Computed values

Compound, Space group, Case, Method, Remark, Result, lab value
K4SnGeSe2Te2, "Pm, No. 6", -, PBEsol, -, lowest optical phonon at the zone centre (negative if imaginary) 40.59 cm⁻¹; mean electronic relative permittivity 6.836; long-wavelength refractive index (mean over directions) 2.615, -
Y4SnBi3, "Pm-3m, No. 221", -, r²SCAN+rVV10, -, unscreened plasma energy of free electrons 3.15 eV; lowest plasmon 14.73 eV; sunlight absorbed by an opaque piece 58 %; daylight through a 10 nm film 42 %; mean interband ε2 from 800 to 2500 nm 18, -
HfCo2Ga5, "I4/mmm, No. 139", -, r2SCAN, -, bulk modulus 132 GPa, -
Au(111) [Fm-3m]/Si3N4(10-10) [P31c] interface, -, -, r²SCAN+rVV10, this method failed a lab check: work of separation, work of separation 1.41 J/m², -
TiWS2Te2, "P3m1, No. 156", -, r²SCAN+D3(BJ), -, lowest optical phonon at the zone centre (negative if imaginary) 23.61 cm⁻¹, -
Ta5Al3C, "P6_3/mcm, No. 193", -, r2SCAN, -, states at the Fermi level 0.30 per eV per atom, -
C24H22FeN4O2, "P-1, No. 2", -, r²SCAN+SOC, -, valence spin splitting 0.00 meV; valence spin splitting coefficient α 0.00 eV Å; conduction spin splitting 0.00 meV; conduction spin splitting coefficient α 0.00 eV Å, -
MnFe6Co5, "Cmmm, No. 65", -, r2SCAN, "metallic, and in good metals electrons carry most of the heat", bulk over shear modulus 1.79; longitudinal sound speed 6.19 km/s; transverse sound speed 3.50 km/s; mean sound speed 3.89 km/s; Debye temperature 512 K; minimum lattice thermal conductivity 1.4 W/(m K), -
bilayer Mg2Ga2Se5, -, -, r²SCAN+rVV10, this method failed a lab check: work of separation, work of separation 0.255 J/m², -
TaNi4Zn5, "P4/mmm, No. 123", -, r2SCAN, -, mean Bader charge (Ta) 0.56 e; mean Bader charge (Ni) -0.24 e; mean Bader charge (Zn) 0.08 e, -
BiCr2TaO8, "Cmmm, No. 65", -, r²SCAN+U, -, electron density of states mass 0.63 m_e; effective density of conduction states at 300 K 1.3e+19 per cm³; distance to the next conduction band of its spin 1.05 eV; hole mass 3.4 m_e; hole density of states mass 5.7 m_e; effective density of valence states at 300 K 3.4e+20 per cm³, -
La2Ni2GeSi, "P-6m2, No. 187", -, r2SCAN, -, volume 20.9 Å³ per atom, -
FeVO3, "P2_1/c, No. 14", -, r²SCAN+U, -, energy above hull 34 meV/atom; density 4.81 g/cm³, -
Sc8IrPd2, "C2/m, No. 12", -, r2SCAN, "metallic, and in good metals electrons carry most of the heat", bulk over shear modulus 2.79; longitudinal sound speed 4.82 km/s; transverse sound speed 2.38 km/s; mean sound speed 2.67 km/s; Debye temperature 289 K; minimum lattice thermal conductivity 0.71 W/(m K), -
Ba4BiSbO, "I4mm, No. 107", for T = 600 K, r²SCAN+rVV10, -, median free path (heat carriers) 8.8 nm; median speed (heat carriers) 1.6 km/s; median lifetime (heat carriers) 5.2 ps, -
Sc3RuGa2Zn3, "P-62m, No. 189", -, r2SCAN, -, elastic constant C33 126.8 GPa; elastic constant C44 53.51 GPa; Poisson's ratio (Hill average) 0.340; longitudinal speed of sound in a polycrystal 4.828 km/s; transverse speed of sound in a polycrystal 2.380 km/s; elastic Debye temperature 307.8 K, -
rhombohedral Sb, "R-3m, No. 166", (10-10) plane strained biaxially by +1.5%, PBEsol, -, volume 30.4 Å³ per atom, "unstrained Sb (R-3m): volume = 29.96 Å³/atom (4 K, diffraction)"
TlPbVBr6, "P312, No. 149", -, r²SCAN+SOC, -, spin magnetisation 0.08 T, -
Ca2HfTiO6, "P4/mcc, No. 124", -, r2SCAN, -, theoretical band gap 3.35 eV, -
Ti2Co3CuGa2, "P4_2/mcm, No. 132", -, PBEsol, -, net moment 0.23 μB per atom, -
MgRhAg2, "P4/mmm, No. 123", -, r2SCAN, -, permittivity at 633 nm (ε1) -3.6; permittivity at 633 nm (ε2) 19, -
Hg2GeO4, "Fddd, No. 70", Sb atom occupying a Ge lattice site (SbGe), DD-RSH-CAM, -, transition level above valence band (+1/0) 3.13 eV; transition level below conduction band (+1/0) 0.04 eV, -
Na3ScPu2Se6, "C2/m, No. 12", -, r²SCAN+rVV10, -, energy above hull 10 meV/atom; cohesive energy 4.38 eV/atom; density 5.92 g/cm³; formation energy with spin-orbit coupling -1.768 eV/atom, -
YAcO2Se, "P4mm, No. 99", for T = 300 K, r2SCAN, -, median speed (heat carriers along the best direction) 2.1 km/s; median lifetime (heat carriers along the best direction) 32 ps, -